{"formula": "rutile SnO2", "sg": "P42/mnm", "case": "-3% biaxial strain in the (001) plane", "xc": "r²SCAN", "volume [A^3/atom]": 11.6, "expt.": "unstrained SnO2 (P42/mnm): volume 11.92 Å³/atom (diffraction)"}
{"formula": "WMoS3Se", "sg": "Cm", "case": "sheet, 2 layers", "xc": "GGA-PBEsol", "remark": "doubtful", "surface electron affinity (EA) [eV]": 4.60}
{"formula": "MoSeTe", "sg": "No. 164", "case": "sheet, 1 layer", "xc": "PET-OMat-S+D3(BJ) (machine-learned potential)", "cleavage energy [J m⁻²]": 0.57}
{"formula": "Li2Cr3Ni9P7", "sg": "P-6", "xc": "GGA-PBEsol", "remark": "the magnetic order is undecided", "max. atomic moment [Bohr magnetons]": 0.81, "magnetization [T]": 0.00, "Fermi-level spin polarization magnitude [%]": 3, "E(lowest non-FM order) − E(FM) [meV per magnetic atom]": -1}